Computed values

compound & space group & system & measured & theory & remark & ω_max(Γ) [cm⁻¹] \\
\hline
SrC2 & P-1 & - & SrC2 (I4/mmm): highest zone-centre phonon = 1847 cm⁻¹ (powder, Raman) & DFT (PBEsol) & without LO-TO splitting & 1859 \\
Ni3CuAl2 & P3m1 & - & - & EAM (force field) & doubtful: it relaxed to a cell whose proportions differ from the given one's by over 8%; without LO-TO splitting & 299 \\
wurtzite MgSe & P63mc & - & - & r2SCAN meta-GGA & without LO-TO splitting & 300 \\
LaPd2F11 & I4/mcm & - & - & r2SCAN meta-GGA & has imaginary modes; without LO-TO splitting & 688 \\
K4CdV5O15Cl & P4 & - & - & r2SCAN meta-GGA & without LO-TO splitting & 1037 \\
LuScTa2O8 & P2 & - & - & MACE-MPA-0 (machine-learned potential) & without LO-TO splitting & 796 \\
Ti2ZrC & P6_3/mmc & - & - & r2SCAN meta-GGA & without LO-TO splitting & 615 \\
MgHgS2 & P3m1 & - & - & DFT (PBEsol) & without LO-TO splitting & 351 \\
LaRu & Pm-3m & - & - & rev-vdW-DF2 & without LO-TO splitting & 108 \\
Ba3HfTiSnO9 & P3m1 & - & - & r2SCAN meta-GGA & without LO-TO splitting & 783 \\
VPd & Pmma & under uniaxial strain of +1.5% in the [100] direction, other dimensions fixed & - & MACE-MPA-0 (machine-learned potential) & without LO-TO splitting & 182 \\
Cd5HgS5Te & P3m1 & - & - & r2SCAN meta-GGA & without LO-TO splitting & 292 \\